DFT results

compound, symmetry, system, expt., functional, volume [Å³/atom]
tetragonal FeS, I-4m2, -, FeS (P-62c): volume 15.10 Å³/atom (diffraction), r2SCAN+rVV10, 18.5
hexagonal Al3Zr3C5, P6_3/mmc, -, -, DFT (r2SCAN), 12.2
tetragonal SnIn2MgAs4, I-42m, at p = 1 GPa, -, MACE-MPA-0+D3(BJ) (machine-learned potential), 27.6
monoclinic NdRbP4O12, P2_1/c, -, volume 13.86 Å³/atom (diffraction), DFT (r2SCAN), 14.1
PaUC2, R-3m, -, -, DFT (r2SCAN), 15.9
cubic IrSb3, Im-3, -, volume 24.73 Å³/atom (diffraction), PBE0, 24.9
monoclinic GeNb2O6, C2/c, -, -, r2SCAN+rVV10, 12.5
monoclinic CuNiCa3, P2_1/m, -, -, DFT (r2SCAN), 25.7
monoclinic Al3Pt17Fe10, C2, -, -, DFT (r2SCAN), 14.3
triclinic Sn7InAu2, P1, -, -, HISS, 24.9
rhombohedral BiNaSTe, R3m, -, -, optPBE-vdW, 28.8
tetragonal Sn2AlNi9, I4/mmm, "I4/mmm-ordered, unlike-pair fraction 56%", -, DFT (PBEsol), 11.9
monoclinic HgNaRbI4, P2_1/m, -, -, r2SCAN+rVV10, 40.6
SrCaB12, Fm-3m, -, -, DFT (r2SCAN), 10.3
KNaZnO2, C2/c, -, KNaZnO2 (P21/c): volume 15.13 Å³/atom (diffraction), DFT (r2SCAN), 14.9
HfCo2RuB, P4/mmm, -, -, DFT (r2SCAN), 12.2